First-principles data

At the r2SCAN level, tetragonal Ti₂Ir₅ZnB₂ [P4/mbm, No. 127] shows a mean Bader basin volume (Ti) of 9.2 Å³, a mean Bader basin volume (Ir) of 17.4 Å³, a mean Bader basin volume (Zn) of 9.7 Å³ and a mean Bader basin volume (B) of 6.0 Å³.

According to r2SCAN, tetragonal Ti₄TaRh₃ [P4/mmm, No. 123] has an absorption of a small sphere in water (400 to 700 nm) of 12 μm²/μm³ and an absorption of a small sphere in water (700 to 1350 nm) of 5.0 μm²/μm³.

According to r2SCAN+U, tetragonal K₂FeP₂O₇ [P4̄2₁m, No. 113] has a shear modulus of 25.0 GPa, a Young's modulus of 64.5 GPa, a Poisson ratio of 0.29, a density of 2.82 g/cm³, a hydrostatic bulk modulus of 48.0 GPa and a universal anisotropy index of 0.38.

According to r2SCAN+U, monoclinic Ca₂MgFeSi₄O₁₂ [C2, No. 5] has a Neel temperature of 1.5 K, a mean field temperature of 2.3 K, a Curie Weiss temperature of -1.8 K, a magnon bandwidth of 0.33 meV, a fastest magnon speed of 0.20 km/s and a slowest magnon speed of 0.07 km/s.

At the r2SCAN level, Ba5Al5Si [P-6m2] shows a permittivity at 633 nm (ε1) of 2.9 and a permittivity at 633 nm (ε2) of 20.

According to r2SCAN+rVV10, amorphous Zr58Hf27La15 oxynitride with 28% N (remark: a learned potential made the glass) has a Cahill-Pohl minimum thermal conductivity at 300 K of 0.94 W/(m K), a Cahill-Pohl minimum thermal conductivity at high temperature of 1.1 W/(m K), a longitudinal speed of sound of 5.31 km/s and a transverse speed of sound of 2.75 km/s.

At the r2SCAN+U and HSE06 level, orthorhombic Ca(VO)₂(PO₄)₂ [Fdd2, No. 43] shows an elastic constant (C11) of 163 GPa, an elastic constant (C12) of 69.0 GPa, an elastic constant (C13) of 98.6 GPa, an elastic constant (C22) of 223 GPa, an elastic constant (C23) of 80.6 GPa and an elastic constant (C33) of 259 GPa.

At the r2SCAN+rVV10 shifted to the HSE06 gap level, monoclinic C₉H₉ClO₃ [P2₁, No. 4] shows a refractive index at long wavelengths of 1.71, an electronic permittivity of 2.93, a refractive index at 589 nm of 1.74, a birefringence at long wavelengths of 0.251, a birefringence at 589 nm of 0.281 and a Abbe number of 29.

At the HSE06 level, Cs2Pa3UO12 [R-3m] shows a sizes of the largest moments within atomic spheres (O) of 0.10 μB.

According to r2SCAN with HSE06 band edges, a V_As center in trigonal CaZn₂As₂ [P3̄m1, No. 164] (in the growth that favours it most) has a formation energy with Fermi level in mid gap of 2.18 eV.

According to r2SCAN+U, of the electrons alone, at long wavelengths, monoclinic NaCu₃Ti₂O₆ [C2/m, No. 12] has a birefringence of 0.059 and a refractive index of 2.424.

At the PBEsol level, PdCrO2 [R-3m] shows a current weighted mean free path at 300 K of 37 nm and a size of the currents spin polarisation of 0.0 %.

According to r2SCAN+rVV10, tetragonal Ba₄PuCl₁₀ [I4/m, No. 87] has an electron mass (in the ab plane) of 1.1 m_e and an electron mass (along c) of 0.76 m_e.

At the r2SCAN level, monoclinic yttrium oxyfluoride [C2/c, No. 15] shows a volume of 13 Å³/atom. Measurements on YOF (R-3m) find a volume of 13.10 Å³/atom (diffraction).

According to SOGGA11, orthorhombic Ba₄Mg₂CuAuSn₄ [Imm2, No. 44] has an energy of formation of -0.7 eV/atom.

According to r2SCAN, Sr2AuGa3Al4 [P-4m2] has an electrons per atom (filled shells, Al 3p) of 2.3 and a band centre from the Fermi level (filled shells, Al 3p) of -3.36 eV.

According to r2SCAN, a (101̄0)-oriented hexagonal Laves phase HfAl₂ surface (Hf₂Al termination above 2 Al) has a surface energy of 1.8 J/m2.

At the r2SCAN+rVV10 with HSE06 band edges level, a V_Br center in tetragonal thorium nitride bromide [P4/nmm, No. 129] (remark: further charges may be stable) shows a unpaired electrons (charge +1) of 0.00, a unpaired electrons (charge 0) of 1 and a unpaired electrons (charge -1) of 0.00.

At the r2SCAN level, FeNi2 [C2/m] shows an elastic constant (C11) of 319 GPa, an elastic constant (C12) of 173 GPa, an elastic constant (C13) of 125 GPa, an elastic constant (C22) of 253 GPa, an elastic constant (C23) of 160 GPa and an elastic constant (C33) of 325 GPa.

According to HSE06, a V_Zr center in amorphous ZrO₂ (remark: this method failed its lab check; a learned potential made the glass) has a standard deviation over sites of the transition level above valence band (-2/-3) of 0.22 eV, a standard deviation over sites of the transition level above valence band (-3/-4) of 0.27 eV and a standard deviation over sites of the transition level above valence band (-2/-4) of 0.23 eV.

At the BEEF-vdW level, a Sb_Se center (site 2 of 2) in monoclinic Mg₂Cd₂Se₃Te [C2, No. 5] (1 in 12) (remark: doubtful) shows a net spin moment of the cell of 0.334 μB and a largest spin moment on one atom of 0.078 μB.

According to r2SCAN+rVV10, a (101̄7)-oriented rhombohedral Ge₂SeS surface [R3m, No. 160] has a surface energy of 0.4 J/m2.

At the r2SCAN+U shifted to the HSE06 gap level, TlMnInF6 [P-31c] shows a refractive index at 589 nm (across c) of 1.56 and a refractive index at 589 nm (along c) of 1.55.

According to r2SCAN, the (221) surface of Dy3GaO6 [Cmc21] (remark: may be polar) has a surface energy of 1.3 J/m2.

At the r2SCAN level, tetragonal Cu₂MgGeSe₄ [I4̄2m, No. 121] shows a rms displacement at 298 K (Se, c) of 0.104 Å and a rms displacement at 298 K (Se, perpendicular to c) of 0.105 Å.

According to r2SCAN, an Au_Pt center (next to 4 Co, 4 Mn, 2 Ni and 2 Pt) in monoclinic Mn₃Co₂Pt₂Ni₅ [Pm, No. 6] (1 in 4) (remark: doubtful: the cell isn't fully relaxed) has a substitution energy of 0.8 eV.

At the r2SCAN with HSE06 band edges level, Mg on Al's site in HoAl3(BO3)4 [R32] (remark: further charges may be stable) shows a unpaired electrons (charge 0) of 1 and a unpaired electrons (charge -1) of 0.00.

According to r2SCAN, monoclinic Pd₈SnSb₂ [Cm, No. 8] has an electrons per atom (filled shells, Sb 5s) of 1.5, a band centre from the Fermi level (filled shells, Sb 5s) of -10.39 eV, an electrons per atom (filled shells, Sb 5p) of 3.2 and a band centre from the Fermi level (filled shells, Sb 5p) of -4.42 eV.

At the r2SCAN level, Nb5Ru [P4/mmm] shows a lattice constant a of 3.239 Å, a lattice constant c of 9.834 Å, a density of 9.101 g/cm³ and a mean distance to the nearest neighbour of 2.804 Å.

At the r2SCAN+U level, a neutral V vacancy in VO2(M1) [P21/c] (V-rich) shows a change of net moment of -5 μB.

According to SevenNet-l3i5 (machine-learned potential), PbFCl-type lanthanum fluoride selenide has an energy of formation of -3.0 eV/atom.

At the r2SCAN+U level, CaCoF5 [C2/m] shows a mean field temperature of 272 K, a Curie Weiss temperature of -285 K, a magnon bandwidth of 35 meV and a fastest magnon speed of 20 km/s.